Calculated properties

Ag₄OF₂ (No. 12) by r²SCAN -> ΔEf -0.69 eV/atom
La3Ni2IrZn3 (P-6) by PET-OMat-S (machine-learned potential) -> ΔEf -0.49 eV/atom
Mg₂PtSn (No. 36) by r²SCAN -> ΔEf -0.62 eV/atom
Ba₂CaH₆ (No. 64) by r2SCAN+rVV10 -> ΔEf -0.58 eV/atom
C2H6O2Se (C2/c) by r2SCAN+rVV10 -> ΔEf -0.42 eV/atom
LaCoSiN (No. 129) by r²SCAN -> ΔEf -1.12 eV/atom
Zr₂IrGa₃ (No. 166) by PET-OMat-S (machine-learned potential) -> ΔEf -0.63 eV/atom
Cd₃Mg₃Se₂Te₄ (No. 8) by r²SCAN (remark: doubtful: it includes the strain energy of another functional's geometry) -> ΔEf -0.88 eV/atom
ScNi2 (Fd-3m) by r2SCAN0 -> ΔEf -0.32 eV/atom; vs expt.: formation enthalpy = -129 kJ/mol (by direct synthesis calorimetry)
NiIr3 (Pmmm) by r²SCAN -> ΔEf 0.01 eV/atom
Y₃Al₄ (No. 63) by r²SCAN -> ΔEf -0.47 eV/atom
ScNbO₄ (No. 109) by r²SCAN -> ΔEf -3.32 eV/atom
Ta₅Ge₃ (No. 99) by r²SCAN -> ΔEf -0.19 eV/atom
Cr₂Mn (No. 164) by r2SCAN+rVV10 (remark: doubtful: a missing or small moment may come from starting with too little spin, or none) -> ΔEf 0.31 eV/atom
La₂Sc₂Sn₂N (No. 139) by PBEsol -> ΔEf -1.18 eV/atom
Mg (No. 227) by PBEsol -> ΔEf 0.08 eV/atom
MgTi₃Ta₂Mo₂C₈ (No. 166) by r²SCAN -> ΔEf -0.56 eV/atom
AuCuIn₄ (No. 123) by HSE06 -> ΔEf -0.16 eV/atom
La2IrPd3Ge4 (P4mm) by r²SCAN -> ΔEf -0.88 eV/atom
KAgBiCl6 (C2) by r2SCAN+rVV10 -> ΔEf -1.24 eV/atom
CaZnSSe (No. 160) by LDA -> ΔEf -1.28 eV/atom
anti-CdI2-type Ta₂C by r²SCAN -> ΔEf -0.70 eV/atom; vs expt.: formation enthalpy = -197.5 kJ/mol, or -0.6823 eV/atom (298 K)
Ca₂Hg₁₁Pb₅ (No. 156) by r²SCAN -> ΔEf -0.18 eV/atom
Na2SeS4 (Pnma) by r²SCAN -> ΔEf -0.57 eV/atom
PbCd₅S₆ (No. 146) by SOGGA -> ΔEf -0.51 eV/atom
NiSnBi (No. 166) by r2SCAN+rVV10 -> ΔEf -0.06 eV/atom
NiS6F2 (C2/m) by r2SCAN+rVV10 -> ΔEf -0.55 eV/atom
Ca₂ZrO₄ (No. 139) by MS1 -> ΔEf -3.20 eV/atom
YBe₃N₃ (No. 223) by r²SCAN -> ΔEf -1.13 eV/atom
Y2RuSnSi (C2/m) by r²SCAN -> ΔEf -0.87 eV/atom
SO2 (Aea2) by RPA@r2SCAN -> ΔEf -1.12 eV/atom
TiV₄W₅ (No. 123) by r²SCAN -> ΔEf -0.04 eV/atom